DFT results

Hf4CuGe (I422) by r²SCAN → site magnetic moment (max.) 0.06 Bohr magnetons, magnetisation μ_0M 0.06 T, abs((N_↑ − N_↓)/(N_↑ + N_↓)) at E_F 5 %, magnetic energy difference ΔE = E_other − E_FM (lowest-energy other order) 1 meV per magnetic atom
ordered Ba1.5Sr0.5Ir (P-3m1) by r²SCAN → atomic volume 43.2 Å³ per atom
AlB2-type MgB2, (11-20) biaxial strain, ε = -2.4% by GGA-PBE → atomic volume 9.2 Å³ per atom; vs experiment: unstrained MgB2 (P6/mmm): volume = 9.68 Å³/atom (diffraction)
LiSrAlF6 (P-31c) by r²SCAN+rVV10 → magnetization M 0.00 μB/atom
LiBaAs (P6_3/mmc) by HSE → calculated smallest direct gap 1.55 eV
Ti2RuAl5 (P4/mmm) by MACE-MPA-0 (machine-learned potential) → C44 65.38 GPa, VRH Poisson's ratio 0.323, polycrystalline P-wave velocity 6.761 km s⁻¹, transverse wave speed c_T in a polycrystalline solid 3.457 km s⁻¹, Debye temperature Θ_D from the average sound velocity 463.8 K
Rb2Pt (P6_3/mmc) by r²SCAN+rVV10 → magnetization M 0.00 μB/atom
YMnGa (P-62m) by GGA-PBE → magnetization M 0.00 μB/atom
CsCl-type ZrRu by GGA-PBE → C44 63.34 GPa, VRH Poisson's ratio 0.313, polycrystalline P-wave velocity 5.649 km s⁻¹, transverse wave speed c_T in a polycrystalline solid 2.949 km s⁻¹, Debye temperature Θ_D from the average sound velocity 378.7 K
Li2SrMgSb2 (P-3m1) by r²SCAN → magnetization M 0.00 μB/atom
TlOH (Pnma) by vdW-DF-cx → ρ_calc 8.25 g/cm³; vs experiment: TlOH (phase not stated): density = 7.44 g/cm³ (298 K)
beta-SrCN2 (R-3m) by GGA-PBEsol (remark: doubtful) → isotropic average of the lattice thermal conductivity tensor at room temperature 9.944 W/m-K, in-plane (⊥ c) lattice thermal conductivity at room temperature 9.505 W/m-K, phonon thermal conductivity along the c-axis at room temperature 10.82 W/m-K, average lattice thermal conductivity of the isotopically pure crystal at room temperature 9.981 W/m-K
NaTmTl2 (Fm-3m) by r²SCAN (remark: 4f moments left out) → magnetization M 0.00 μB/atom
RbScO2 (P6_3/mmc), (0001) biaxial strain, ε = -4.5% by LDA → direction-averaged hole mass m_h (harmonic mean) 1.191 m_e, total energy per atom referenced to zero strain 56.74 meV atom⁻¹, mean biaxial stress (tension positive) -15.84 GPa
Ac2NiFeO6 (R-3) by r²SCAN+U → ρ_calc 8.97 g/cm³, E_hull (compound itself excluded from the hull) 5 meV atom⁻¹, DOS at E_F 0.11 per eV per atom
ullmannite-type BiIrS by r²SCAN+rVV10 → atomic volume 19.5 Å³ per atom
Fe4Ni (C2/m), (100) facet, thickness t = 11.5 Å by GGA-PBEsol → avg. NN distance r_NN 2.380 Å, distance between the top and bottom atomic planes of the slab 10.22 Å, shortest nearest-neighbor distance 2.338 Å
Bi7Sb (R3m) by r²SCAN+D4 → E_exf per unit area 22.4 meV/Å²
NaAu(IO3)4 (C2) by r²SCAN → magnetization M 0.00 μB/atom
InPd2Sb (P-6m2), lattice parameters set to InCu2Sb values by GGA-PBE → density of states N(E) averaged over approximately E_F ± 0.2 eV 0.433 states/eV per atom, average v_F 8.630 10⁵ m/s
1T-TiTe2, two-dimensional (2D) nanosheet, 4-layer-thick film by r²SCAN+D3(BJ)-ATM → cleaving energy 0.36 J m-2
BaZr(AsO4)2 (C2/m) by r²SCAN → ρ_calc 4.37 g/cm³, E_hull (compound itself excluded from the hull) -15 meV atom⁻¹, cohesive energy 5.41 eV atom⁻¹
MgZn2O3 (I4/mmm) by PET-OMat-S (machine-learned potential) → isotropic average of the lattice thermal conductivity tensor at room temperature 8.452 W/m-K, in-plane (⊥ c) lattice thermal conductivity at room temperature 8.915 W/m-K, average lattice thermal conductivity of the isotopically pure crystal at room temperature 8.539 W/m-K
LiPtAlGe (F-43m) by r²SCAN → ρ_calc 8.76 g/cm³, E_hull (compound itself excluded from the hull) 165 meV atom⁻¹, cohesive energy 4.24 eV atom⁻¹, DOS at E_F 0.21 per eV per atom
KSb3O4Br2 (Amm2) by G0W0 from r²SCAN (with r²SCAN's spin-orbit coupling added) → calculated minimum direct band gap (G0W0+SOC) 3.59 eV, calculated G0W0+SOC direct–fundamental gap difference 0.41 eV
Pt9B (P-31m) by r²SCAN → K_0 258 GPa
CsI3O2 (R-3m) by r²SCAN+rVV10 → ρ_calc 5.08 g/cm³, E_hull (compound itself excluded from the hull) 174 meV atom⁻¹, cohesive energy 2.45 eV atom⁻¹
AgTaS3 (Cmcm) by r²SCAN → ρ_calc 6.86 g/cm³, E_hull (compound itself excluded from the hull) 0 meV atom⁻¹, cohesive energy 4.74 eV atom⁻¹, DOS at E_F 0.01 per eV per atom; vs experiment: AgTaS3 (phase not stated): density = 6.82 g/cm³ (orthorhombic, layered)
Pt by r²SCAN → density of states N(E) averaged over approximately E_F ± 0.4 eV 1.463 states/eV per atom
SrP4O11 (C2) by r²SCAN → magnetization M 0.00 μB/atom
GdY2Hg3 (P4/mmm) by two-component LDA → defect-free positron lifetime τ_bulk 175 ps
L11 PtCu (R-3m) by r²SCAN (remark: doubtful) → density of states N(E) averaged over approximately E_F ± 0.2 eV 0.391 states/eV per atom